D022 tantalum trialuminide (I4/mmm) was studied in optB86b-vdW, where its lowest zone-centre optic mode frequency (negative when imaginary) equals 158.0 1/cm.
Bi2O2Se (I4/mmm) (+0.75% uniaxial strain along [100]) was studied in HSE06, where its computed VBM–CBM gap equals 1.06 eV.
As2SeS2O2 (C2/c) was studied in r²SCAN+D3(BJ), where its electron band mass equals 1.19 mₑ.
CaLaAg (P-62m) was studied in r2SCAN, where its mean atomic volume equals 31.2 Å³ per atom.
TiNb2Sn (P42/mmc) was studied in PBEsol, where its formation energy equals -0.25 eV/atom.
Interstitial bismuth (Bi_i) in La4Bi2O9 (P1) (at the defect's most favorable μ limit) was studied in r²SCAN with HSE06 band edges (remark: further charges may be stable), where its formation energy (E_F = E_g/2) equals 1.00 eV.
CsRu(NH3)6(ClO4)2Cl2 (R-3) was studied in r²SCAN+rVV10, where its splitting between the top valence band and the next same-spin band equals 0.00 eV and its absolute energy difference between the majority- and minority-spin VBMs equals 0.45 eV.
Within HSE06, a vacancy on the oxygen site (V_O) in a-O-Hf-Si (16.7 at.% Hf and 16.7 at.% Si, balance O) (arithmetic mean over sites) (remark: this method failed its lab check; a learned potential made the glass) is found to have an Anderson effective correlation energy U for the +1 charge state of -1.27 eV, an Anderson effective correlation energy U for the 0 charge state of 2.76 eV and an Anderson effective correlation energy U for the -1 charge state of -0.20 eV.
BiAl2Se5 (R-3m) was studied in r²SCAN+rVV10, where its net magnetization equals 0.00 μ_B/atom.
Within r²SCAN+rVV10, the Ir (001)/Pt2Si (112) (ThH2 structure) interface is found to have a work of separation W_sep of 4.28 J/m2, a W_ad (capped at 2γ_metal) of 4.28 J/m2, an equilibrium wetting angle θ_eq of 78 deg and an interlayer distance at the interface of 2.10 Å.
Sr2Pt4GeSb3 (P-4m2) was studied in r2SCAN, where its occupation n_5s per Sb atom equals 1.7, its occupied Sb 5s band center relative to the Fermi level equals -10.17 eV, its occupation n_5p per Sb atom equals 3.6 and its occupied Sb 5p band center relative to the Fermi level equals -3.96 eV.
Within r²SCAN0, Mg15MnSi8O32 (R-3m) is found to have a density ρ of 3.70 g/cm^3 and an energy relative to competing phases of 58 meV/atom.
Within r2SCAN, LaRh6Ge3Sb (P-6m2) is found to have an occupation n_5d per La atom of 2.1, an occupied La 5d band center relative to the Fermi level of -2.99 eV, an occupation n_4f per La atom of 0.2, an occupied La 4f band center relative to the Fermi level of -1.98 eV, an occupation n_4d per Rh atom of 8.4 and an occupied Rh 4d band center relative to the Fermi level of -2.70 eV.
P-type conduction in BaAl2Si2 (Pnma) was studied in HSE06 + SOC, where its thermopower at room temperature for a doping level of 1e+18 cm⁻³ equals 8 μV K⁻¹, its thermopower at room temperature for a doping level of 1e+19 cm⁻³ equals 11 μV K⁻¹, its thermopower at room temperature for a doping level of 1e+20 cm⁻³ equals 27 μV K⁻¹ and its thermopower at room temperature for a doping level of 1e+21 cm⁻³ equals 24 μV K⁻¹.
Within r2SCAN, LaAgAs2 (Fmm2) is found to have an intraband plasma frequency of 3.06 eV, an RMS Fermi velocity of 6.92 ×10⁵ m/s, a ρ·λ of 39.9 ×10⁻¹⁶ Ω m², a lowest Drude plasma frequency of 0.69 eV, a max. plasma freq. of 4.85 eV and an electrical resistivity times electron mean free path (ρ·λ) for transport along the best axis of 17.2 ×10⁻¹⁶ Ω m².
Within PBEsol, GaAl2N3 (Immm) (-0.8% [010] uniaxial strain) is found to have a computed direct band gap of 2.765 eV. Experiment gives GaAl2N3 (alloy, P63mc) a band gap of 4.87 eV (film, optical transmittance and reflectance).